Computed values

InSe with 20% GaSe, doped with 10^17.6 cm⁻³ Cd, grown at 650 °C with anion share 0.72
functional: HSE06 defect energies in mass action
log10 of the solid solubility limit in atoms/cm³: 17.31
supersaturation (μ − μ_sat): 0.0890 eV

monoclinic NbAs2 (C2/m, No. 12)
functional: LDA
remark: doubtful: it includes the strain energy of another functional's geometry
formation enthalpy: -0.60 eV atom⁻¹

monoclinic Pb2VO2(SeO3)2Cl (P21, No. 4)
functional: G₀W₀@r2SCAN (with r2SCAN's spin-orbit coupling added)
calculated lowest direct G₀W₀ quasiparticle gap including SOC: 3.33 eV
calculated G₀W₀+SOC gap difference Eg(direct) − Eg(fundamental): 0.06 eV

monoclinic CsNb2O5(OH) (Cc, No. 9)
functional: HSE06, on the structure from r2SCAN
electronic contribution to the relative permittivity at the HSE06 level: 3.92

KMgBrCl2 (P4/mmm)
functional: r2SCAN
cell volume per atom: 26.4 Å³ per atom

MoP (P-6m2), at 16 GPa
functional: r2SCAN
density of states within about 0.2 eV of the Fermi energy: 0.327 states/eV per atom
mean Fermi speed: 7.105 10⁵ m/s
intraband plasma frequency ωp (isotropic average): 5.864 eV
ωp (basal plane): 5.528 eV
ωp ∥ c: 6.485 eV
direction-averaged resistivity scaling figure of merit (ρ0λ): 10.98 10⁻¹⁶ Ω m²

tetragonal LiCuFe2Te4 (I-42m, No. 121)
functional: r2SCAN+rVV10
density ρ: 5.32 g/cm3
decomposition energy (negative if stable): 100 meV atom⁻¹
atomization energy per atom: 3.42 eV atom⁻¹

rhombohedral KO3Br (R3m, No. 160)
functional: PBE
cell volume per atom: 18.6 Å³ per atom
lab value: volume = 16.95 Å³/atom (diffraction)

hexagonal LaInGe (P63/mmc, No. 194)
functional: r2SCAN
cell volume per atom: 26.4 Å³ per atom

hexagonal Li6SeS2 (P-62m, No. 189)
functional: PBE
density ρ: 2.25 g/cm3
decomposition energy (negative if stable): 71 meV atom⁻¹
atomization energy per atom: 3.30 eV atom⁻¹

rhombohedral InBNSb (R3m, No. 160)
functional: r2SCAN
remark: without LO-TO splitting
highest-frequency Γ mode without LO–TO splitting: 883 cm^-1

TiMoN2 (P3m1), neutral N vacancy (site 2 of 4), 32-atom cell
functional: PBE
remark: doubtful
cell spin magnetic moment: 2.324 μB

RbNbS3 (P63mc)
functional: HSEsol
calculated min. direct gap: 0.90 eV
density ρ: 3.53 g/cm3
decomposition energy (negative if stable): 89 meV atom⁻¹

tetragonal Y3Pd2Pt4In3 (I4/mmm, No. 139)
functional: r2SCAN
magnetic moment: 0.00 μB/atom

Pd2CuIn (P3m1)
functional: r2SCAN
basal-plane ρλ: 9.700 10⁻¹⁶ Ω m²
ρλ along the c-axis: 16.50 10⁻¹⁶ Ω m²

Mg2TaCu3P4 (P-42m)
functional: LDA
density ρ: 5.09 g/cm3

orthorhombic AlOF (Pnma, No. 62)
functional: HSE06
cell volume per atom: 10.2 Å³ per atom

trigonal HoAl3SiC4 (P3m1, No. 156)
functional: r2SCAN
cell volume per atom: 11.9 Å³ per atom

Bi2O3 (P-421c)
functional: PBE
density ρ: 8.25 g/cm3
decomposition energy (negative if stable): 16 meV atom⁻¹
atomization energy per atom: 4.06 eV atom⁻¹
lab value: density = 9.14 g/cm³ (β, tetragonal); Bi2O3 (P21/c): cohesive energy = 1735.6 kJ/mol (298 K, standard enthalpy of atomisation)

orthorhombic EuHgGeSe4 (Ama2, No. 40)
functional: r2SCAN+rVV10
magnetic moment: 0.00 μB/atom

L12 Pt3Ag (Pm-3m, No. 221)
functional: MACE-MPA-0 (machine-learned potential)
wavenumber of the lowest-lying optical phonon at the Brillouin zone centre (negative if imaginary): 101.1 cm^-1

orthorhombic LaInBr4 (Pmc21, No. 26)
functional: HSE06
calculated band gap Eg: 2.95 eV

Ag2BiO3 (Pnn2)
functional: r2SCAN
magnetic moment: 0.00 μB/atom

zinc-blende ZnSe (F-43m)
functional: GW (G₀W₀@PBE)
calculated Eg (direct): 2.123 eV
lab value: band gap = 2.8 eV (bulk)

rhombohedral KAu3S2 (R-3m, No. 166)
functional: HSEsol
cell volume per atom: 32.5 Å³ per atom

Si3P2 (P21/m)
functional: r2SCAN
electron effective mass m*: 0.39 m₀

BiSbSeTe2 (R3m), sheet, 1 layer
functional: PET-OMat-S+D3(BJ) (machine-learned potential)
cleavage energy Ecl: 0.39 J/m2

chalcopyrite LiGaSe2
functional: PET-OMAD-S (machine-learned potential)
Hill-averaged shear modulus GH: 16.44 GPa
VRH Young's modulus: 43.02 GPa
second-order elastic constant C11: 52.06 GPa
second-order elastic constant C12: 24.48 GPa
second-order elastic constant C13: 33.15 GPa
second-order elastic constant C33: 52.29 GPa

CdI2-type PtSe2, P_Se center, substitution level 1/18
functional: optB88-vdW
remark: doubtful
density of states within about 0.4 eV of the Fermi energy: 0.241 states/eV per atom

rhombohedral La2RuI2 (R-3m, No. 166)
functional: optB86b-vdW
formation enthalpy: -0.88 eV atom⁻¹

B2AsSb (R3m), +1.5% uniaxial strain along [0001]
functional: PBEsol
cell volume per atom: 15.9 Å³ per atom

H2N–Si(NH)–CH2–Si–OH dimer under +1.5% strain
functional: PBE
combined strain and steric hindrance energy: 1.01 eV per dimer